First-principles data

Calculations on P on S's site in KNaS (Pnma) with r2SCAN with HSE06 band edges yield an emission width at 300 K (hole capture at charge -1) of 0.42 eV.

Calculations on the yttrium osmium boride YOsB2 (Pnma) with r2SCAN meta-GGA yield a mean interband ε2 from 800 to 2500 nm of 24.

With DFT-LDA, we obtain for Zn-site Ta (Ta_Zn) in ilmenite-type zinc metasilicate (1 in 8) (remark: doubtful: it includes the strain energy of another functional's geometry) a substitution energy of 3.18 eV.

Calculations on intermetallic Sr3Mg2Ag2Bi4 (P-3m1) (-1.2% biaxial strain in the (0001) plane) with HSE06 hybrid DFT yield a calculated band gap of 0.17 eV.

With r2SCAN+rVV10, we obtain for the zirconium tantalum telluride Zr2TaTe6 (C2/m) an electrons per atom (filled shells, Te 5p) of 4.3 and a band centre from the Fermi level (filled shells, Te 5p) of -3.00 eV.

With r2SCAN+rVV10, we obtain for rock-salt MgO (100) deposited on cubic BaF2 (110) a work of separation of 0.619 J/m², a shortest distance across of 2.25 Å and an interface dipole of 1.70 eV.

With HSE06 hybrid DFT, we obtain for the francium rubidium silver arsenide FrRb2Ag3As2 (R-3m) a calculated band gap of 1.78 eV.

Calculations on the gallium chromium sulfide GaCrS3 (C2/c) with r2SCAN meta-GGA yield an energy above hull of 43 meV/atom, a cohesive energy of 3.94 eV/atom and a density of 3.85 g/cm³.

With r2SCAN meta-GGA, we obtain for intermetallic Ag3Au4Al2 (C2/m) a field gradient Vzz (Al) of 1.32 ×10²¹ V/m², a field gradient's asymmetry (Al) of 0.10, a quadrupole coupling size (Al) of 4.67 MHz and a highest NQR line (Al) of 1.40 MHz.

Calculations on intermetallic Ca4ZnAl3 (Pmm2) with r2SCAN meta-GGA yield an absorption of a small sphere in water (400 to 700 nm) of 32 μm²/μm³ and an absorption of a small sphere in water (700 to 1350 nm) of 4.9 μm²/μm³.

With AM05, we obtain for CaO (Pm-3m) (at 4 GPa) a volume of 11.8 Å³/atom. Experimentally, CaO (Fm-3m) at ambient pressure has a volume of 13.95 Å³/atom (298 K, diffraction).

Calculations on Al2In3As2Sb3 (R3m) with PET-OMAD-S (machine-learned potential) yield a volume of 29.7 Å³/atom.

Calculations on a disordered solid solution of Bi12Ge0.333Sn0.667O20 (I23) with HSE06 hybrid DFT yield a calculated band gap of 3.55 eV.

With r2SCAN with HSE06 band edges, we obtain for a film of CoSi on Ge (111) an electron barrier of 0.60 eV and a hole barrier of 0.05 eV.

With r2SCAN meta-GGA, we obtain for a KHTeOF4(10-1) slab (P2_1) (top layer half a plane of F, then half a plane of F and Te) an outer atoms move out from slab middle (F) of -0.18 Å.

Calculations on As-site Ge (Ge_As) in calcium gallium arsenide Ca5Ga2As6 (Pbam) (site 4h at 0.02 0.41 0.5) with HSE06 hybrid DFT (remark: further charges may be stable) yield a transition level above valence band (+1/0) of 0.03 eV, a transition level below conduction band (+1/0) of 0.67 eV, a transition level above valence band (0/-1) of 0.45 eV and a transition level below conduction band (0/-1) of 0.25 eV.